[r2SCAN+rVV10] BrHITl [R3m, No. 160]: mean atomic volume = 39.9 Å3/atom
[r²SCAN] AuPd9Sn2 [P4/mmm, No. 123]: mean atomic volume = 15.9 Å3/atom
[r²SCAN] Sc2PtGa3 [Fmmm]: mean atomic volume = 17.4 Å3/atom
[GGA-PBEsol] Hg2S5Sn2Zn [R3m, No. 160]: mean atomic volume = 26.6 Å3/atom
[rVV10] Ga4Br3Cl [Cm]: mean atomic volume = 29.2 Å3/atom
[r2SCAN+rVV10] C11H11BrN2O2S [P-1, No. 2]: mean atomic volume = 10.7 Å3/atom
[PET-OMat-S (machine-learned potential)] ordered Ga0.4Al0.6N [Imm2, No. 44], pressurized to 15 GPa: mean atomic volume = 10.3 Å3/atom
[r²SCAN] La8RuRhIr2 [P2/m]: mean atomic volume = 33.0 Å3/atom
[r²SCAN] ψ-Au3In2: mean atomic volume = 21.3 Å3/atom
[r²SCAN] HgS2SeZn2 [Imm2, No. 44]: mean atomic volume = 22.5 Å3/atom
[r²SCAN] AgCr4GaSe8 [F-43m, No. 216]: mean atomic volume = 21.6 Å3/atom
[r²SCAN] Cu5F2Na5O6 [P21/m, No. 11]: mean atomic volume = 11.6 Å3/atom
[r2SCAN+rVV10] GaPdY [Pnma, No. 62]: mean atomic volume = 19.4 Å3/atom
[r²SCAN] Cd5S2Te3 [I-4m2]: mean atomic volume = 31.0 Å3/atom
[PET-OMAD-S (machine-learned potential)] PdTe [P63mc, No. 186] (remark: doubtful: it relaxed to a cell whose proportions differ from the given one's by over 8%): mean atomic volume = 26.6 Å3/atom [measured: PdTe (P63/mmc): volume 21.17 Å³/atom (diffraction)]
[r2SCAN+U] CaMn(SO4)2 [P-3m1]: mean atomic volume = 13.0 Å3/atom
[PET-OMATPES (a learned potential that was trained on r2SCAN), at its own relaxed structure and not DFT's] tetragonal SrC2 [I4/mmm]: mean atomic volume = 19.0 Å3/atom [measured: volume 19.09 Å³/atom (diffraction)]
[ωB97X] Na2O2Pt [P-3m1, No. 164]: mean atomic volume = 17.1 Å3/atom [measured: Na2O2Pt (Immm): volume 13.71 Å³/atom (diffraction)]
[GGA-PBEsol] MoNb2Pt [Fm-3m, No. 225]: mean atomic volume = 16.3 Å3/atom
[Tersoff (force field)] SiO2 [I-42d]: mean atomic volume = 15.9 Å3/atom [measured: SiO2 (P3221): volume 12.55 Å³/atom (diffraction)]
[r²SCAN] Np3Se4 [I-43d, No. 220]: mean atomic volume = 25.1 Å3/atom [measured: volume 24.56 Å³/atom (diffraction)]
[BLYP+D3] BaO3Sn [R-3, No. 148], pressurized to 20 GPa: mean atomic volume = 14.3 Å3/atom [measured: BaO3Sn (Pm-3m) at ambient pressure: volume 13.87 Å³/atom (diffraction)]
[r2SCAN+rVV10] C20H14CdO10 [P-1, No. 2]: mean atomic volume = 9.5 Å3/atom [measured: volume 9.88 Å³/atom (110 K, diffraction)]
[r²SCAN] CN2Ta2V4 [C2, No. 5]: mean atomic volume = 11.5 Å3/atom